Calculated properties

Within r²SCAN, YCuHfS4 (space group Imma) is found to have a vibrational entropy (50 K) of 23.8 J/(mol K), a vibrational entropy (100 K) of 71.4 J/(mol K), a vibrational entropy (200 K) of 156.1 J/(mol K), a vibrational entropy (298 K) of 217.7 J/(mol K), a vibrational entropy (600 K) of 333.9 J/(mol K) and a vibrational entropy (1000 K) of 422.1 J/(mol K).

Y3VO6 (space group R-3) was studied in r2SCAN+U, where its vibrational entropy (50 K) equals 9 J/(mol K), its vibrational entropy (100 K) equals 40 J/(mol K), its vibrational entropy (200 K) equals 121 J/(mol K), its vibrational entropy (298 K) equals 193 J/(mol K), its vibrational entropy (600 K) equals 347 J/(mol K) and its vibrational entropy (1000 K) equals 470 J/(mol K).

Within r2SCAN+rVV10, Cd5Se4S (space group P3m1) is found to have a vibrational entropy (50 K) of 86 J/(mol K), a vibrational entropy (100 K) of 185 J/(mol K), a vibrational entropy (200 K) of 329 J/(mol K), a vibrational entropy (298 K) of 422 J/(mol K), a vibrational entropy (600 K) of 592 J/(mol K) and a vibrational entropy (1000 K) of 719 J/(mol K).

Within r²SCAN, ZrGe2O6 (space group C2/c) is found to have a vibrational entropy (50 K) of 14.4 J/(mol K), a vibrational entropy (100 K) of 45.9 J/(mol K), a vibrational entropy (200 K) of 114.3 J/(mol K), a vibrational entropy (298 K) of 171.9 J/(mol K), a vibrational entropy (600 K) of 300.6 J/(mol K) and a vibrational entropy (1000 K) of 407.7 J/(mol K).

MgZn3Se4 (space group I-42m) was studied in r²SCAN, where its vibrational entropy (50 K) equals 36.0 J/(mol K), its vibrational entropy (100 K) equals 101.6 J/(mol K), its vibrational entropy (200 K) equals 208.8 J/(mol K), its vibrational entropy (298 K) equals 281.6 J/(mol K), its vibrational entropy (600 K) equals 416.0 J/(mol K) and its vibrational entropy (1000 K) equals 517.6 J/(mol K).

Within r²SCAN, Rb2Sn2O3 (space group R-3m) is found to have a vibrational entropy (50 K) of 40.6 J/(mol K), a vibrational entropy (100 K) of 101.5 J/(mol K), a vibrational entropy (200 K) of 189.0 J/(mol K), a vibrational entropy (298 K) of 248.5 J/(mol K), a vibrational entropy (600 K) of 362.6 J/(mol K) and a vibrational entropy (1000 K) of 450.1 J/(mol K).

Rb2MoO3(SeO3) (space group Pnma) was studied in r²SCAN, where its vibrational entropy (50 K) equals 42 J/(mol K), its vibrational entropy (100 K) equals 106 J/(mol K), its vibrational entropy (200 K) equals 205 J/(mol K), its vibrational entropy (298 K) equals 278 J/(mol K), its vibrational entropy (600 K) equals 429 J/(mol K) and its vibrational entropy (1000 K) equals 550 J/(mol K).

Within r²SCAN, BaBiPtO6 (space group P312) is found to have a vibrational entropy (50 K) of 30.6 J/(mol K), a vibrational entropy (100 K) of 77.4 J/(mol K), a vibrational entropy (200 K) of 159.3 J/(mol K), a vibrational entropy (298 K) of 225.9 J/(mol K), a vibrational entropy (600 K) of 364.5 J/(mol K) and a vibrational entropy (1000 K) of 474.3 J/(mol K).

Within r2SCAN+U, Rh2O3(II)-type iron sesquioxide (Fe2O3) (space group Pbcn) is found to have a vibrational entropy (50 K) of 2.5 J/(mol K), a vibrational entropy (100 K) of 15.5 J/(mol K), a vibrational entropy (200 K) of 52.0 J/(mol K), a vibrational entropy (298 K) of 86.5 J/(mol K), a vibrational entropy (600 K) of 161.5 J/(mol K) and a vibrational entropy (1000 K) of 222.5 J/(mol K). In the lab, Fe2O3 (α, R-3c) shows a standard entropy of 87.4 J/(mol K) (298 K).

Ba2MoO5 (space group Pna2_1) was studied in r²SCAN, where its vibrational entropy (50 K) equals 23.2 J/(mol K), its vibrational entropy (100 K) equals 68.0 J/(mol K), its vibrational entropy (200 K) equals 144.8 J/(mol K), its vibrational entropy (298 K) equals 204.0 J/(mol K), its vibrational entropy (600 K) equals 327.2 J/(mol K) and its vibrational entropy (1000 K) equals 424.8 J/(mol K). Experiment gives Ba2MoO5 (Pnma) a standard entropy of 223 J/(mol K) (powder, 298.15 K, thermal-relaxation calorimetry).

Within r²SCAN, Y3MnAlS7 (space group P6_3) is found to have a vibrational entropy (50 K) of 28 J/(mol K), a vibrational entropy (100 K) of 101 J/(mol K), a vibrational entropy (200 K) of 241 J/(mol K), a vibrational entropy (298 K) of 343 J/(mol K), a vibrational entropy (600 K) of 541 J/(mol K) and a vibrational entropy (1000 K) of 692 J/(mol K).

Within r2SCAN+rVV10, MgZnTe2 (space group R3m) is found to have a vibrational entropy (50 K) of 27.6 J/(mol K), a vibrational entropy (100 K) of 65.6 J/(mol K), a vibrational entropy (200 K) of 121.2 J/(mol K), a vibrational entropy (298 K) of 158.4 J/(mol K), a vibrational entropy (600 K) of 226.0 J/(mol K) and a vibrational entropy (1000 K) of 276.8 J/(mol K).

Within r²SCAN, CaY4S7 (space group Cm) is found to have a vibrational entropy (50 K) of 32 J/(mol K), a vibrational entropy (100 K) of 110 J/(mol K), a vibrational entropy (200 K) of 258 J/(mol K), a vibrational entropy (298 K) of 362 J/(mol K), a vibrational entropy (600 K) of 563 J/(mol K) and a vibrational entropy (1000 K) of 714 J/(mol K).

BaPdSe2 (space group Cmcm) was studied in r2SCAN+rVV10, where its vibrational entropy (50 K) equals 29.2 J/(mol K), its vibrational entropy (100 K) equals 72.0 J/(mol K), its vibrational entropy (200 K) equals 131.2 J/(mol K), its vibrational entropy (298 K) equals 168.8 J/(mol K), its vibrational entropy (600 K) equals 237.2 J/(mol K) and its vibrational entropy (1000 K) equals 288.0 J/(mol K).

NiBi2 (space group C2/m) was studied in r2SCAN+rVV10, where its vibrational entropy (50 K) equals 28.8 J/(mol K), its vibrational entropy (100 K) equals 65.4 J/(mol K), its vibrational entropy (200 K) equals 112.2 J/(mol K), its vibrational entropy (298 K) equals 141.0 J/(mol K), its vibrational entropy (600 K) equals 192.6 J/(mol K) and its vibrational entropy (1000 K) equals 230.7 J/(mol K).

Within r²SCAN, CaPt(BO3)2 (space group R-3) is found to have a vibrational entropy (50 K) of 7 J/(mol K), a vibrational entropy (100 K) of 30 J/(mol K), a vibrational entropy (200 K) of 88 J/(mol K), a vibrational entropy (298 K) of 142 J/(mol K), a vibrational entropy (600 K) of 270 J/(mol K) and a vibrational entropy (1000 K) of 384 J/(mol K).

SrCaZnSbP (space group Cmc2_1) was studied in r2SCAN+rVV10, where its vibrational entropy (50 K) equals 24.0 J/(mol K), its vibrational entropy (100 K) equals 69.5 J/(mol K), its vibrational entropy (200 K) equals 139.5 J/(mol K), its vibrational entropy (298 K) equals 185.5 J/(mol K), its vibrational entropy (600 K) equals 270.5 J/(mol K) and its vibrational entropy (1000 K) equals 333.5 J/(mol K).

Sm2Mo2O7 (space group I4_1/a) was studied in r2SCAN+U, where its vibrational entropy (50 K) equals 19 J/(mol K), its vibrational entropy (100 K) equals 60 J/(mol K), its vibrational entropy (200 K) equals 153 J/(mol K), its vibrational entropy (298 K) equals 231 J/(mol K), its vibrational entropy (600 K) equals 398 J/(mol K) and its vibrational entropy (1000 K) equals 532 J/(mol K).

Within r2SCAN+U, manganese(III) orthophosphate (MnPO4) (space group Pnma) is found to have a vibrational entropy (50 K) of 3.6 J/(mol K), a vibrational entropy (100 K) of 18.6 J/(mol K), a vibrational entropy (200 K) of 55.8 J/(mol K), a vibrational entropy (298 K) of 89.4 J/(mol K), a vibrational entropy (600 K) of 169.8 J/(mol K) and a vibrational entropy (1000 K) of 239.4 J/(mol K).

TiAuAl (space group P63/mmc) was studied in r²SCAN, where its vibrational entropy (50 K) equals 11.7 J/(mol K), its vibrational entropy (100 K) equals 34.5 J/(mol K), its vibrational entropy (200 K) equals 72.6 J/(mol K), its vibrational entropy (298 K) equals 99.0 J/(mol K), its vibrational entropy (600 K) equals 149.1 J/(mol K) and its vibrational entropy (1000 K) equals 186.9 J/(mol K).

Ni3RhAl4 (space group P4/mmm) was studied in r²SCAN, where its vibrational entropy (50 K) equals 9.6 J/(mol K), its vibrational entropy (100 K) equals 48.0 J/(mol K), its vibrational entropy (200 K) equals 134.4 J/(mol K), its vibrational entropy (298 K) equals 200.8 J/(mol K), its vibrational entropy (600 K) equals 332.0 J/(mol K) and its vibrational entropy (1000 K) equals 432.0 J/(mol K).

LiGaRh4O8 (space group F-43m) was studied in r²SCAN, where its vibrational entropy (50 K) equals 8 J/(mol K), its vibrational entropy (100 K) equals 39 J/(mol K), its vibrational entropy (200 K) equals 127 J/(mol K), its vibrational entropy (298 K) equals 216 J/(mol K), its vibrational entropy (600 K) equals 420 J/(mol K) and its vibrational entropy (1000 K) equals 589 J/(mol K).

MgZnS2 (space group I-42d) was studied in r²SCAN, where its vibrational entropy (50 K) equals 9.6 J/(mol K), its vibrational entropy (100 K) equals 32.0 J/(mol K), its vibrational entropy (200 K) equals 75.6 J/(mol K), its vibrational entropy (298 K) equals 109.2 J/(mol K), its vibrational entropy (600 K) equals 174.4 J/(mol K) and its vibrational entropy (1000 K) equals 224.4 J/(mol K).

Cu3NbTe2S2 (space group Cmm2) was studied in r²SCAN, where its vibrational entropy (50 K) equals 36.0 J/(mol K), its vibrational entropy (100 K) equals 101.6 J/(mol K), its vibrational entropy (200 K) equals 206.4 J/(mol K), its vibrational entropy (298 K) equals 278.4 J/(mol K), its vibrational entropy (600 K) equals 412.8 J/(mol K) and its vibrational entropy (1000 K) equals 513.6 J/(mol K).